DFT results

compound & space group & method & remark & result & expt. \\
\hline
monoclinic K₃Ca₂PtO₆ & C2/m, No. 12 & HSE06 hybrid DFT & - & magnitude of the largest Pt magnetic moment within atomic spheres 0.42 Bohr magnetons; magnitude of the largest O magnetic moment within atomic spheres 0.11 Bohr magnetons & - \\
AuRh5Se8 & F-43m & HSE06 hybrid DFT & - & magnitude of the largest Rh magnetic moment within atomic spheres 1.09 Bohr magnetons & - \\
double perovskite Ba₂NiMoO₆ & - & HSE06 hybrid DFT & - & magnitude of the largest Ni magnetic moment within atomic spheres 1.74 Bohr magnetons & ordered moment = 2.04 μB (for Ni, neutron powder diffraction) \\
trigonal CaInIrO₆ & P-31c, No. 163 & HSE06 hybrid DFT & - & magnitude of the largest Ir magnetic moment within atomic spheres 0.78 Bohr magnetons; magnitude of the largest O magnetic moment within atomic spheres 0.12 Bohr magnetons & - \\
monoclinic HoCoB₅O₁₀ & P2₁/c, No. 14 & HSE06 hybrid DFT & 4f moments left out & magnitude of the largest Co magnetic moment within atomic spheres 2.63 Bohr magnetons & - \\
monoclinic Ba₃Ho₂Cu₂PtO₁₀ & C2/m, No. 12 & HSE06 hybrid DFT & 4f moments left out & magnitude of the largest Cu magnetic moment within atomic spheres 0.69 Bohr magnetons & - \\
monoclinic TlCuCrCl₆ & C2, No. 5 & HSE06 hybrid DFT & - & magnitude of the largest Cr magnetic moment within atomic spheres 2.74 Bohr magnetons; magnitude of the largest Cu magnetic moment within atomic spheres 0.67 Bohr magnetons & - \\
tetragonal Sr₂MnNbO₆ & I4/m, No. 87 & HSE06 hybrid DFT & - & magnitude of the largest Mn magnetic moment within atomic spheres 3.27 Bohr magnetons & - \\